CuNaC2 (P4/mmm, No. 123) ([100] axis strained uniaxially by +0.5%) was studied in r2SCAN+D4 (remark: doubtful), where its static permittivity equals 6.5.
HfMnMgS4 (Imma, No. 74) was studied in r2SCAN and PBEsol+U, where its static permittivity equals 19.4.
Experimentally, MgSiO3 (enstatite, Pbca) has a static permittivity of 8.23 (natural mineral). Within r²SCAN, MgSiO3 (Pbcn) is found to have a static permittivity of 6.6.
TiZnSc2O6 (R-3, No. 148) was studied in r2SCAN+D3(BJ)-ATM, where its static permittivity equals 31.0.
Within r²SCAN, Ta2Bi24O41 (P222, No. 16) is found to have a static permittivity of 55.1.
ZnInGaTe3S (P1) was studied in r2SCAN and r2SCAN+rVV10, where its static permittivity equals 11.1.
W2MoN6 (C222, No. 21) was studied in GGA-PBEsol (remark: doubtful), where its static permittivity equals 29.9.
Rb6Si10O23 (Amm2) was studied in r²SCAN, where its static permittivity equals 6.5.
Experiment gives KNbO3 (Amm2) a static permittivity of 700 (293 K, approximate value). Within r²SCAN, rhombohedral KNbO3 (R3m) is found to have a static permittivity of 33.7.
Within GGA-PBEsol, AlSr2O3H (I4mm, No. 107) (at 3 gigapascals) is found to have a static permittivity of 11.3.
Ir2SbAsSe2 (P2_1, No. 4) ([001] axis strained uniaxially by -0.75%) was studied in GGA-PBEsol, where its static permittivity equals 23.2.
BiCa2SbO6 (R3, No. 146) was studied in r²SCAN, where its static permittivity equals 18.0.
Measurements on In2S3 (β, I41/amd) find a static permittivity of 13.5 (300 K, n-type). Within GGA-PBEsol, In2S3 (R-3, No. 148) (remark: doubtful) is found to have a static permittivity of 19.5.
Within GGA-PBEsol, InSnRbF6 (P1, No. 1) is found to have a static permittivity of 14.1.
Within r²SCAN, YSeO3F (P2_1/m, No. 11) is found to have a static permittivity of 7.7.
PdPrKO3 (C2/m, No. 12) was studied in r²SCAN, where its static permittivity equals 12.8.
ScCdCuS3 (Cm, No. 8) was studied in GGA-PBEsol, where its static permittivity equals 10.9.
In the lab, Mg3P2O8 (P21/c) shows a static permittivity of 5.9 (polycrystal, 96.51% dense, dielectric measurement at 1 MHz). farringtonite (Mg3P2O8) was studied in r²SCAN, where its static permittivity equals 5.2.
Experimentally, Bi2Se3 (R-3m) has a static permittivity of 96 (in the basal plane, 298 K, from oscillator fit, free-carrier term separated, infrared reflectance). Within r2SCAN and r2SCAN+rVV10, Bi2Se3 (P2_1/m, No. 11) is found to have a static permittivity of 52.3.
RbInMo2O8 (P-3m1) was studied in r²SCAN (remark: has imaginary modes), where its static permittivity equals 6.2.
Within r2SCAN and r2SCAN+rVV10, As2Se2S (C2/m, No. 12) is found to have a static permittivity of 44.0.
BiLaGeN2O2 (P3m1, No. 156) was studied in GGA-PBEsol, where its static permittivity equals 22.4.
3R beta-CuCNS (R3m) was studied in GGA-PBEsol, where its static permittivity equals 5.7.
CdPt3O6 (Cmmm) was studied in r²SCAN, where its static permittivity equals 14.9.
Within GGA-PBEsol, BiRbSTe (R3m, No. 160) is found to have a static permittivity of 31.4.
MoCu2Te4 (I-42m, No. 121) was studied in r2SCAN and r2SCAN+rVV10, where its static permittivity equals 12.8.
Within r2SCAN and HSE06, EuPS3 (P2_1/c, No. 14) is found to have a static permittivity of 8.5.
Within r²SCAN, Mg4B6O12Se (I-43m, No. 217) is found to have a static permittivity of 8.2.
CuLaOSe (P4/nmm, No. 129) was studied in r²SCAN, where its static permittivity equals 19.7.
In experiments on TlCl (Pm-3m), the static permittivity is 32.3. Within r2SCAN and r2SCAN+rVV10, B1 TlCl is found to have a static permittivity of 16.2.